{"compound": "hexagonal Sr₅Mg₁₉Ge₁₂", "space_group": "P-62m, #189", "method": "hybrid DFT (HSE06)", "calculated band-gap energy [eV]": 0.00}
{"compound": "CsAgO2", "space_group": "Pmmm", "method": "hybrid DFT (HSE06)", "calculated band-gap energy [eV]": 2.19}
{"compound": "zircon-type ScVO₄", "system": "under 4 GPa", "method": "HISS", "calculated band-gap energy [eV]": 5.09, "expt.": "ScVO4 (I41/amd) at ambient pressure: optical gap = 3.49 eV (77 K, lowest band of the luminescence excitation spectrum)"}
{"compound": "orthorhombic ordered Mg₀.₅Hg₀.₅Te", "space_group": "Pmn2₁, #31", "method": "DD-PBE0", "calculated band-gap energy [eV]": 1.25}
{"compound": "tetragonal Sr₃Ru₂O₇", "space_group": "I4/mmm, #139", "system": "[110]–[001] shear strain: +5.4%", "method": "DFT-PBEsol", "calculated band-gap energy [eV]": 0.00}
{"compound": "Sr4Hf2.286Ti0.714O10", "space_group": "I4/mmm", "system": "random alloy", "method": "hybrid DFT (HSE06)", "calculated band-gap energy [eV]": 4.40}
{"compound": "triclinic AgPd(IO₃)₃", "space_group": "P-1, #2", "method": "DFT (LDA)", "calculated band-gap energy [eV]": 1.54}
{"compound": "tetragonal SrPbMo₂O₈", "space_group": "I-4, #82", "system": "using the CaPbMo₂O₈ cell parameters", "method": "hybrid DFT (HSE06)", "calculated band-gap energy [eV]": 4.03}
{"compound": "trigonal NiAgPd₂In₂", "space_group": "P3m1, #156", "system": "using the NiAgCu₂In₂ cell parameters", "method": "DFT-PBEsol", "calculated band-gap energy [eV]": 0.00}
{"compound": "K2SrP4O12", "space_group": "I-4", "method": "hybrid DFT (HSE06)", "calculated band-gap energy [eV]": 7.64}
{"compound": "rhombohedral KSmSe₂", "space_group": "R-3m, #166", "method": "hybrid DFT (HSE06)", "calculated band-gap energy [eV]": 0.00}
{"compound": "orthorhombic KLi₂Sb", "space_group": "Pmmn, #59", "method": "hybrid DFT (HSE06)", "calculated band-gap energy [eV]": 1.54}